Calculated properties

With r2SCAN, we obtain for holes trapped by the film itself in YO glass (atomic ratio Y:O = 40:60) (avg. over sites) (remark: the same calculation in HSE06 failed its lab check; a learned potential made the glass) a transition level above valence band (+2/+1) of 0.49 eV, a transition level above valence band (+1/0) of 0.22 eV and a transition level above valence band (+2/0) of 0.36 eV.
Calculations on ScMnFe4 (F-43m) with r2SCAN+SOC yield an orbital moments (spins along a, Mn) of -0.002 μB and an orbital moments (spins along a, Fe) of 0.035 μB.
Calculations on Ag2Cu2Pd (Amm2) with EAM (force field) yield a bulk modulus of 128 GPa.
With r2SCAN+rVV10, we obtain for YAgTeS (R-3m) an energy above hull of 28 meV/atom, a cohesive energy of 4.64 eV/atom, a density of 5.83 g/cm³ and a formation energy with spin-orbit coupling of -1.359 eV/atom.
With r2SCAN, we obtain for Sm3SbO3 (C2/m) a volume of 20.0 Å³/atom. Experiment gives Sm3SbO3 (C2/m) a volume of 19.74 Å³/atom (293 K, diffraction).
With r2SCAN+rVV10, we obtain for C16H16N2O2S (P-1) a field gradient Vzz (S) of 20.1 ×10²¹ V/m², a field gradient's asymmetry (S) of 0.88, a quadrupole coupling size (S) of 33.8 MHz and a highest NQR line (S) of 19.0 MHz.
With r2SCAN, we obtain for LiTaIrAl (F-43m) (under 8 GPa) a lowest optical phonon at the zone centre (negative if imaginary) of 186.0 cm⁻¹, a mean electronic relative permittivity of 18.39, a long-wavelength refractive index (mean over directions) of 4.289 and a birefringence (extraordinary less ordinary index) of 0.000.
With EV93, we obtain for the (001) surface of PtAu8 (I4/mmm) (4.1 Å film) a calculated band gap of 0.00 eV.
Calculations on Mg2ZnO3 (Cc) (at a temperature of 600 K) with r2SCAN yield a lattice thermal conductivity (a) of 13 W/(m K), a lattice thermal conductivity (b) of 11 W/(m K) and a lattice thermal conductivity (c) of 14 W/(m K).
Calculations on InAlSe3 (C2/m) with HSE06 yield a calculated band gap of 1.66 eV.
Calculations on holes in Sr2B2O5 (P21/c) with r2SCAN+SOC (remark: The holes are so heavy that they may hop rather than move in bands, which the calculation assumes) yield a Seebeck coefficient at 300 K (doping 1e+18 per cm³) of 723 μV/K, a Seebeck coefficient at 300 K (doping 1e+19 per cm³) of 524 μV/K, a Seebeck coefficient at 300 K (doping 1e+20 per cm³) of 325 μV/K and a Seebeck coefficient at 300 K (doping 1e+21 per cm³) of 118 μV/K.
Calculations on Pb3Ge5 (Amm2) with LDA yield a density of states within about 0.2 eV of the Fermi level of 0.129 states/eV per atom.
With r2SCAN+D4, we obtain for ordered AlTe0.75Se0.25At (P1) (remark: doubtful: it includes the strain energy of another functional's geometry) an energy of mixing from AlSeAt and AlTeAt in the C2/m structure of 4.685 meV/atom.
With PBEsol, we obtain for Ti2Si (P-62m) a phonon-limited resistivity at 300 K of 27.8 μΩ cm.
Calculations on La3H3I2ClBr3 (Cm) with rVV10 (remark: without LO-TO splitting) yield a top optical phonon of 1029 cm-1.
With r2SCAN+rVV10, we obtain for P63/mmc K3As(10-10) on Imma Zn2SnO4(011) [spinel (111)] a work of separation of 1.68 J/m², a shortest distance across of 2.51 Å and an interface dipole of -3.24 eV.